We ran r2SCAN meta-GGA on cubic FeMnNbTa (space group F-43m) and found that its unscreened Drude plasma energy is 4.05 eV, its lowest plasmon energy is 21.69 eV, its total solar absorptance of an opaque surface is 40 %, its VLT (10 nm film) is 12 % and its absorptive part ε_2 of the interband dielectric function averaged from 800 to 2500 nm is 40. We ran r2SCAN meta-GGA on the (10-10) surface plane of trigonal AlSc2F9 (space group P-3m1) (terminated by a half layer of F over F, from the bulk band edges) and found that its surface ionization energy is 10.64 eV. We ran HSE06 hybrid DFT on cubic FeBaO3 and found that its lowest optical phonon frequency at Γ (imaginary shown as negative) is 137.2 cm^-1. We ran r2SCAN meta-GGA on tetragonal Co2NdSi2 (space group I4/mmm) and found that its DOS at E_F is 0.47 per eV per atom. We ran r2SCAN+rVV10 with HSE06 band edges on P21/c LaTaO4(001) on P42/mnm ZnF2(100), fit 2 and found that its ΔE_v (film relative to the substrate) is 0.939 eV and its ΔE_c (film relative to the substrate) is -0.216 eV. When tetragonal SnHgCu2S4 (space group I-42m) is calculated with r2SCAN+SOC (remark: The undoped crystal's own electrons and holes change the coefficient by 10 μV/K or more up to 10¹⁹ per cm³ at 300 K, up to 10²⁰ at 600 K and up to 10²⁰ at 900 K, and the second set's often at heavier doping and lower temperature too. Those values, of which some even have their sign reversed, hang on the gap, and on giving electrons and holes the same relaxation time. r2SCAN usually makes a gap too narrow. HSE06 gives these bands a gap of 0.70 eV), the n_i(300 K) is 1.6e+18 per cm³, the n_i(600 K) is 8e+18 per cm³ and the n_i(900 K) is 2.1e+19 per cm³. When orthorhombic AlTlCl4 (space group Pnma) is calculated with r2SCAN and r2SCAN+rVV10 (remark: has imaginary modes), the electronic dielectric constant is 2.99, the refractive index is 1.73, the birefringence Δn is 0.052, the normal-incidence reflectance below the band gap is 0.071, the optical polarizability is 16.1 Å³ per formula unit and the ω_LO,max is 530 cm^-1. When Rb3FeSe4 (space group C2) is calculated with r2SCAN+rVV10, the electron effective mass m* is 13.00 mₑ. We ran r2SCAN meta-GGA on monoclinic Al3V2 (space group C2/m) and found that its density of states N(E) averaged over approximately E_F ± 0.2 eV is 0.341 states/eV per atom. When triclinic Ga3Cu3S2O4 (space group P-1) is calculated with HSE06 hybrid DFT, the calculated energy band gap is 2.67 eV. We ran r2SCAN+U on MnSc3O7 (space group P21) and found that its elastic constant C46 is -3.3 GPa. We ran r2SCAN meta-GGA on CaMg3SiN4 (space group I41/a) and found that its ω_LO,max is 905 cm^-1. Experiment gives Mo2ZrO8 (monoclinic, C2/c) a density of 4.771 g/cm³ (powder, X-ray density, X-ray diffraction). When trigonal Mo2ZrO8 (space group P-3m1) is calculated with r2SCAN+rVV10, the E above hull is 33 meV/atom, the cohesive energy is 6.24 eV/atom and the ρ is 4.07 g/cm3. As measured, unstrained AlN (2H, P63mc) has a thermal conductivity of 2.85 W/(cm K). As measured, unstrained AlN (P63mc) has a thermal conductivity of 285 W/(m K) (295 K) and a thermal conductivity of 285 W/(m K) (300 K). When cubic AlN (space group F-43m) (-3% isotropic strain within the (001) plane) is calculated with DFT (PBEsol), the lowest optical phonon frequency at Γ (imaginary shown as negative) is 666.6 cm^-1, the Tr(κ_L)/3 at room temperature is 328.1 W/m·K, the basal-plane (⊥ c) lattice thermal conductivity at room temperature is 321.0 W/m·K, the κ_L,c(300 K) is 342.4 W/m·K and the directionally averaged lattice thermal conductivity at room temperature without isotope scattering is 328.7 W/m·K. When trigonal ThKRbCl6 (space group P-31c) is calculated with r2SCAN+rVV10, the mean Bader atomic volume of rubidium is 28.9 Å3, the mean Bader atomic volume of potassium is 21.7 Å3, the mean Bader atomic volume of thorium is 20.1 Å3 and the mean Bader atomic volume of chlorine is 37.7 Å3. We ran r2SCAN+SOC on hole carriers in tetragonal HfBa2Te2S2 (space group I4/mmm) (remark: The undoped crystal's own electrons and holes change the coefficient by 10 μV/K or more up to 10¹⁸ per cm³ at 300 K, up to 10¹⁹ at 600 K and up to 10²⁰ at 900 K, and the second set's often at heavier doping and lower temperature too. Those values, of which some even have their sign reversed, hang on the gap, and on giving electrons and holes the same relaxation time. r2SCAN usually makes a gap too narrow. HSE06 gives these bands a gap of 0.56 eV) and found that its peak relaxation-time-normalized power factor at room temperature is 4.0 ×10¹⁰ W/(m K² s) and its peak relaxation-time-normalized power factor at 900 K is 22 ×10¹⁰ W/(m K² s). We ran r2SCAN meta-GGA on Ta5Nb5Si6 (space group Cm) and found that its plasma frequency ω_p is 2.62 eV, its square root of the mean-square Fermi velocity is 2.95 ×10⁵ m/s, its λ × ρ_0 is 23.7 ×10⁻¹⁶ Ω m², its min. plasma freq. is 2.55 eV, its highest plasma frequency ω_p in any direction is 2.70 eV and its resistivity × MFP along the best axis is 21.0 ×10⁻¹⁶ Ω m². When an Au(100)/ZrN(100) junction is calculated with r2SCAN+rVV10, the ideal work of separation is 2.26 J/m2, the d_min (film–substrate) is 2.79 Å and the contact potential difference Φ(film) − Φ(substrate) is 3.03 eV. When monoclinic MnNaI4 (space group C2/m) is calculated with HSE06 hybrid DFT, the calculated single-spin-channel band gap is 3.21 eV. We ran revTPSS on tetragonal Al3Ru2 (space group I4/mmm) (-1.5% isotropic strain within the (110) plane) and found that its density of states N(E) averaged over approximately E_F ± 0.2 eV is 0.262 states/eV per atom, its strain-induced change in total energy is 7.985 meV/atom and its avg. in-plane stress (+ = tension) is -6.507 GPa. We ran r2SCAN+rVV10 on rhombohedral AlGeSe (space group R-3m) and found that its Al-site V_zz is -2.92 ×10²¹ V/m², its η_Q(Al) is 0.00, its absolute value of the nuclear quadrupole coupling constant of aluminum is 10.3 MHz, its maximum aluminum nuclear quadrupole resonance (NQR) frequency is 3.10 MHz, its Ge-site V_zz is -3.48 ×10²¹ V/m² and its η_Q(Ge) is 0.00. We ran r2SCAN meta-GGA on Ta2CoAl3 (space group P63/mmc) and found that its ΔH_f is -0.44 eV/atom. We ran r2SCAN meta-GGA on monoclinic Li3H3ICl2Br3 (space group Cm) and found that its ΔH_f is -1.10 eV/atom. When the crystalline WN–Al2O3 interface is calculated with r2SCAN meta-GGA (remark: a learned potential made the glass; this method failed its lab check), the effective gate work function φ_m,eff is 4.603 eV.